Simulation summary

When ReB2 (P63/mmc) at ambient pressure is measured, the volume is 9.08 Å³/atom (diffraction).
Q: What does r²SCAN give for hexagonal ReB2 (P63/mmc) (at 12 GPa)?
A: The volume is 8.8 Å³/atom.

Task: estimate the r2SCAN+U+rVV10 result for FeAu3Cl6 (R-3, #148).
Answer: formation energy -0.56 eV/atom

Task: estimate the r²SCAN result for antimony oxybromide (SbOBr) (P4/nmm, #129).
Answer: magnetic moment 0.00 μB/atom

Q: What does HSEsol give for RbNaCdTe2 (Cccm, #66)?
A: The magnetic moment is 0.00 μB/atom.

Task: estimate the LDA result for half-Heusler LuPdSb.
Answer: lowest optical phonon at the zone centre (negative if imaginary) 146.6 cm⁻¹

Measurements on unstrained CdSe (hexagonal, P63mc) find a thermal conductivity of 6.9 W/(m K) (single crystal, along c). Measurements on unstrained CdSe (hexagonal, point group 6mm, P63mc) find a thermal conductivity of 6.2 W/(m K) (single crystal, in the basal plane, 293 K). Measurements on unstrained CdSe (wurtzite, P63mc) find a thermal conductivity of 0.09 W/(cm K) (300 K).
Task: estimate the PET-MAD-S 1.6 (machine-learned potential) result for zinc-blende cadmium selenide ((001) in-plane biaxial strain of +0.8%).
Answer: mean lattice thermal conductivity at 300 K 9.854 W/(m K), lattice thermal conductivity across the c axis at 300 K 9.811 W/(m K), lattice thermal conductivity along the c axis at 300 K 9.939 W/(m K) and mean lattice thermal conductivity at 300 K with a single isotope of each element 10.15 W/(m K)

Task: estimate the r²SCAN result for Li4Pd2HF (P-6m2, #187).
Answer: density 4.94 g/cm³, energy above competing phases 63 meV/atom, cohesive energy 3.27 eV/atom and states at Fermi level 0.13 per eV per atom

Q: What does GGA-PBEsol give for BaBiO2Br (I4mm, #107)?
A: The calculated smallest direct gap is 2.259 eV.